AlB2-type ZrB2 by PBEsol -> electron-phonon resistivity at 300 K 4.8 micro-ohm cm; vs observed: resistivity 10 μΩ cm (AlB2-type hexagonal, ceramic, 300 K, four-probe ac resistivity)